r2SCAN run on MgNi₆Al₈ (space group R3̄) finished: mean Bader charge (Mg) = 1.57 e, mean Bader charge (Ni) = -2.51 e, mean Bader charge (Al) = 1.68 e
r2SCAN+rVV10 run on NaLiNpBr₆ (space group P3̄1c) finished: formation energy = -1.7 eV per atom
r2SCAN+U run on CoTiF₆ (space group R3̄) finished: volume = 13 Å³ per atom
r2SCAN run on RhTi₂Te₄ (space group C2/m) finished: sizes of spin moments (with spin-orbit coupling, Ti) = 0.72 μB
HSE06 run on Rb₂Bi₂(SeO₃)₃F₂ (space group Cm), Rb_Bi, site 2a at 0.71 0 0.18 (remark: further charges may be stable) finished: transition level above valence band (-1/-2) = 0.71 eV, transition level below conduction band (-1/-2) = 3.81 eV
r2SCAN run on InMoO (space group P3̄m1) finished: volume = 16 Å³ per atom
r2SCAN+rVV10 run on Bi₂Se₃ (space group P2₁/m) finished: electron density of states mass = 0.21 m_e, effective density of conduction states at 300 K = 2.4e+18 per cm³, distance to the next conduction band = 0.57 eV, hole mass = 0.99 m_e, hole density of states mass = 2.2 m_e, effective density of valence states at 300 K = 8.3e+19 per cm³ [expt.: Bi2Se3 (R-3m): hole mass = 0.12 m_e]
r2SCAN+rVV10 run on LaHfTaO₆ (space group P2₁/c) finished: computed least direct gap = 4.60 eV
r2SCAN run on FeCo3Si2 (space group C2/m), C2/m order with 47% unlike pairs (remark: doubtful) finished: volume = 11 Å³ per atom
r2SCAN run on type-II clathrate Si(311) surface finished: surface energy = 1.2 J/m² [expt.: Si (diamond, Fd-3m): surface energy = 1.38 J/m² (single crystal, (311) face)]
r2SCAN run on VRuAs(111) surface (space group F4̄3m), outermost layer As, subsurface Ru and, on the other side, outermost layer V, subsurface Ru finished: mean surface energy = 1.96 J/m², mean tensile surface stress averaged over directions = -0.3 N/m
r2SCAN run on CsCrTe₂ (space group R3̄m) finished: formation energy = -0.8 eV per atom
LAK run on Sc₆As₄SeS (space group C2) finished: computed band gap = 0.0 eV
r2SCAN run on MnAgZn (space group P4/nmm) (remark: metallic, and in good metals electrons carry most of the heat) finished: bulk over shear modulus = 3.11, longitudinal sound speed = 4.03 km/s, transverse sound speed = 1.91 km/s, mean sound speed = 2.15 km/s, Debye temperature = 258 K, minimum lattice thermal conductivity = 0.71 W/(m K)
r2SCAN run on Ca₂IrO₄ (space group I4/mmm) finished: volume = 13 Å³ per atom [expt.: Ca2IrO4 (P-62m): volume = 11.70 Å³/atom (diffraction)]
r2SCAN run on MgCuAl (space group Cmcm) finished: states at the Fermi level = 0.27 per eV per atom
r2SCAN+rVV10 run on S₀.₄₄Te₀.₃₅Ge₀.₂₁ glass (remark: a learned potential made the glass; the alloy has partly unmixed) finished: harmonic heat capacity (100 K) = 0.210 J/(g K), harmonic heat capacity (150 K) = 0.255 J/(g K), harmonic heat capacity (200 K) = 0.282 J/(g K), harmonic heat capacity (250 K) = 0.299 J/(g K), harmonic heat capacity (300 K) = 0.309 J/(g K), harmonic heat capacity (400 K) = 0.320 J/(g K)
r2SCAN run on Ta2V3Ge (space group R-3m) finished: mean interband ε2 from 800 to 2500 nm = 50
r2SCAN run on La₂Ir₂Pt₂P₃ (space group I4̄m2) finished: mean Bader basin volume (La) = 19.1 Å³, mean Bader basin volume (Ir) = 18.3 Å³, mean Bader basin volume (Pt) = 23.0 Å³, mean Bader basin volume (P) = 14.7 Å³
r2SCAN run on LiAm(CN2)2 (space group P21/m) finished: computed least direct gap = 0.19 eV, computed band gap with spin-orbit coupling = 0.00 eV
r2SCAN+rVV10 with HSE06 band edges run on Pm3̄m Ti₃InN(100) deposited on Fm3̄m GeTe(100), coincidence cell 3 (remark: this method failed a lab check: a barrier's change between two metals on one substrate) finished: electron barrier = 0.211 eV, hole barrier = 0.0703 eV
r2SCAN run on WZnAl₂ (space group I4/mmm) (remark: metallic, and in good metals electrons carry most of the heat) finished: bulk over shear modulus = 1.38, longitudinal sound speed = 6.14 km/s, transverse sound speed = 3.73 km/s, mean sound speed = 4.12 km/s, Debye temperature = 502 K, minimum lattice thermal conductivity = 1.3 W/(m K)
HSE06 run on FrAgGeF6 (space group P312) finished: computed band gap = 5.0 eV
r2SCAN run on ScTe (space group P6₃/mmc) finished: spin polarisation of the current, negative for the minority spin = 0.00 %, lowest plasma frequency of any direction = 1.74 eV, highest plasma frequency of any direction = 2.53 eV, resistivity times mean free path = 30.5 10⁻¹⁶ Ω m², resistivity times mean free path, along the best axis = 26.6 10⁻¹⁶ Ω m², resistivity times mean free path, along the worst axis = 42.9 10⁻¹⁶ Ω m²
r2SCAN+rVV10 run on C30H22Cl2N2O4Pt (space group P-1) finished: volume = 11 Å³ per atom
r2SCAN with HSE06 band edges run on Mg2OSe (space group Pmmn), Li on Mg's site, site 2a at 0.25 0.25 0.17, in the growth that favours it most finished: formation energy with Fermi level in mid gap = -0.45 eV
r2SCAN run on Sr2HfO4 (space group Pbam) finished: lattice thermal conductivity in its best direction at 300 K by the Boltzmann equation in r2SCAN = 10.48 W/(m K)
r2SCAN run on Pd₂PtAg (space group R3̄m) finished: nearest neighbours (Ag–Ag) = 2.78 Å, nearest neighbours (Pd–Pd) = 2.78 Å, nearest neighbours (Pt–Pt) = 2.78 Å
r2SCAN with HSE06 band edges run on Sr₃GeO₅ (space group P4/ncc), N_O, site 16g at 0.16 0.58 0.4, in the growth that favours it most finished: formation energy with Fermi level in mid gap = 1.64 eV
r2SCAN run on BaAu (space group P6₃/mmc), on the lattice of BaIr finished: mean distance to the nearest neighbour = 2.878 Å, mean distance from the Au site to its 2 nearest neighbours = 2.427 Å
HSE06 run on ordered Hg₀.₂₅Cd₀.₇₅Te (space group P4̄3m), La_Hg (remark: further charges may be stable) finished: transition level above valence band (+1/0) = 1.12 eV, transition level below conduction band (+1/0) = 0.00 eV
r2SCAN+rVV10 run on TaSe2 (space group R-3m) finished: resistivity times mean free path along worst axis = 60.4 ×10⁻¹⁶ Ω m²